Simulation summary

At the r²SCAN level, Mg2Ag7Sn2 (space group C2/m) shows a mean Bader charge (Mg) of 1.56 e, a mean Bader charge (Ag) of -0.44 e and a mean Bader charge (Sn) of -0.01 e.
According to r2SCAN+U shifted to the HSE06 gap, tetragonal Ba1 Co2 O8 V2 (space group I4$_1$/acd) has a refractive index at 589 nm (across c) of 2.22 and a refractive index at 589 nm (along c) of 2.21.
According to r2SCAN + SOC, mobile holes (h⁺) in tetragonal Ba3 Ga2 O6 (space group I4/mmm) has a Seebeck coefficient at 600 K (doping 1e+18 per cm³) of 696 μV/K, a Seebeck coefficient at 600 K (doping 1e+19 per cm³) of 499 μV/K, a Seebeck coefficient at 600 K (doping 1e+20 per cm³) of 304 μV/K and a Seebeck coefficient at 600 K (doping 1e+21 per cm³) of 134 μV/K.
According to r²SCAN, Ga on Zn's site next to Li on Zn's site in wurtzite ZnO (space group P63mc) (remark: Li_Zn probably holds its hole too weakly here) has a binding energy (positive if they attract) (Ga_Zn(+1) + Li_Zn(-1) → Ga_Zn–Li_Zn(0)) of 0.52 eV.
According to r2SCAN+rVV10, triclinic Ce1 I2 S2 (space group P$\bar{1}$) has a mean Bader charge (Ce) of 1.85 e, a mean Bader charge (S) of -0.42 e and a mean Bader charge (I) of -0.50 e.
At the r²SCAN level, orthorhombic K2 N3 Re1 (space group Cmcm) shows an energy of formation of -0.44 eV/atom.
At the BEEF-vdW level, monoclinic ordered PtZr$_{0.5}$Ti$_{0.5}$S$_2$Se$_2$ (space group C2/m) (remark: without LO-TO splitting) shows a top optical phonon of 302 cm-1.
According to r2SCAN+rVV10, monoclinic C$_5$H$_3$BrN$_2$S (space group P2$_1$/c) has a computed band gap of 3.48 eV.
According to r2SCAN+U, orthorhombic Cr2 Dy1 Nd1 O8 (space group F222) has a nearest neighbours (Cr–O) of 1.69 Å, a nearest neighbours (Dy–O) of 2.34 Å and a nearest neighbours (Nd–O) of 2.38 Å.
At the r²SCAN level, HfMnAu6 (space group C2/m) shows a states at the Fermi level per eV per atom of its element (Hf 5d) of 0.83, a states at the Fermi level per eV per atom of its element (Mn 3d) of 0.25 and a states at the Fermi level per eV per atom of its element (Au 5d) of 0.076.
According to r2SCAN+D3(BJ)-ATM, inverse perovskite Sr$_3$GeO (space group Pnma) has a volume of 25.5 Å³/atom. Measurements on it find a volume of 25.73 Å³/atom (diffraction).
At the r²SCAN level, monoclinic Fe3 Ni7 (space group C2/m) ((001) biaxial strain, ε = +4.5%) shows a volume of 11.6 Å³/atom.
At the HSE level, orthorhombic ordered Ga$_{0.2}$Sc$_{0.6}$In$_{0.2}$N (space group Imm2) shows a density of 5.784 g/cm³, a mean distance to the nearest neighbour of 2.190 Å, a lattice constant a of 3.166 Å, a lattice constant b of 4.508 Å, a lattice constant c of 15.67 Å and a mean distance from the Ga site to its 6 nearest neighbours of 2.197 Å.
According to MS0, tetragonal ordered Cs$_{0.5}$Rb$_{0.5}$HI$_2$ (space group I422) has a computed band gap of 4.17 eV.
At the r²SCAN level, HgCd5O6 (space group C2/m) shows an energy of formation of -1.08 eV/atom.
According to r²SCAN, cementite-type Fe$_3$B has a field gradient Vzz (B) of 0.26 ×10²¹ V/m², a field gradient's asymmetry (B) of 0.30, a quadrupole coupling size (B) of 0.259 MHz and a highest NQR line (B) of 0.131 MHz.
According to r2SCAN+rVV10, orthorhombic Fe1 Se5 V2 (space group Cmcm) has a states at the Fermi level per eV per atom of its element (Fe 3d) of 0.47, a states at the Fermi level per eV per atom of its element (V 3d) of 0.71 and a states at the Fermi level per eV per atom of its element (Se 4p) of 0.23.
At the r2SCAN+rVV10 level, P6/mmm YCu5(0001) on Fm-3m Cu(100), fit 2 shows a work of separation of 3.36 J/m², a shortest distance across of 2.40 Å and a contact potential of -0.519 eV.
At the rVV10 level, rhombohedral Mo1 S4 Ti1 (space group R3m) (uniaxially strained by -1.6% along [1$\bar{1}$00]) shows a density of states within about 0.2 eV of the Fermi level of 0.313 states/eV per atom, an energy relative to the unstrained cell of 2.270 meV/atom and a uniaxial stress, positive in tension of -2.477 GPa.
According to GGA-PBEsol, a (001) slab of monoclinic Mn2 S4 V1 (space group C2/m) (15.6 Å thick film) has a mean distance to the nearest neighbour of 2.244 Å, a distance between the film's outermost nuclei of 14.95 Å and a shortest distance between two atoms of 2.147 Å.
At the r2SCAN+rVV10 level, CaAgCl3 (space group C2/m) shows a volume of 25.8 Å³/atom.
At the r2SCAN+rVV10 level, a (11$\bar{1}$) slab of monoclinic Ag1 B1 S2 (space group C2/c) (S-terminated, with Ag beneath, from the bulk band edges) shows a surface electron affinity of 4.62 eV.
According to CAM-B3LYP, CdSiP$_2$ chalcopyrite (r2SCAN-optimized structure) has a computed least direct gap of 4.67 eV. In the lab, it shows a smallest direct gap of 2.75 eV (chalcopyrite, 300 K, electroreflectance).
According to PET-OMat-S (machine-learned potential), rhombohedral Al2 Cu1 Ni1 Pt2 (space group R3m) (remark: without LO-TO splitting) has a top optical phonon of 313 cm-1.
At the r²SCAN level, rhombohedral As2 Au3 Na2 Tl1 (space group R$\bar{3}$m) shows a volume of 23.6 Å³/atom.
At the r²SCAN level, Y2Co5Ga4 (space group Fmmm) shows a field gradient Vzz (Y) of -3.57 ×10²¹ V/m², a field gradient's asymmetry (Y) of 0.74, a field gradient Vzz (Ga) of -9.25 ×10²¹ V/m², a field gradient's asymmetry (Ga) of 0.61, a quadrupole coupling size (Ga) of 38.2 MHz and a highest NQR line (Ga) of 20.3 MHz.
According to HSE, B replacing Ge or Si at the interface between Si$_{0.75}$Ge$_{0.25}$ and the Si(110) substrate (1.19×10¹⁴ atoms/cm²) (remark: the alloy is an ordered stand-in) has a segregation energy (from the interior of Si) of -0.13 eV, a segregation energy (from the interior of Si0.75Ge0.25) of 0.05 eV and a partition energy (inside Si0.75Ge0.25 less inside Si) of -0.18 eV.
According to HSE, HfTi11N16 (space group Pm) has a volume of 10.0 Å³/atom.
At the r²SCAN level, trigonal Ba1 Li2 Mg1 O8 P2 (space group P$\bar{3}$) shows a highest polar longitudinal frequency of 1112 cm-1.
According to r²SCAN, Zr2Ag (space group P4/nmm) has a unscreened plasma energy of free electrons of 4.22 eV, a least unscreened plasma energy over polarisations of 3.46 eV, a lowest plasmon of 14.79 eV, a sunlight absorbed by an opaque piece of 40 %, a daylight through a 10 nm film of 21 % and a width of hyperbolic range of 0.00 eV.
According to r²SCAN, tetragonal Cr1 O4 Zr1 (space group I4$_1$md) has a computed band gap of 0.00 eV.
According to r2SCAN+rVV10, monoclinic C$_6$H$_6$CdCl$_2$N$_4$ (space group P2$_1$/c) has an elastic constant (C46) of 1.0 GPa.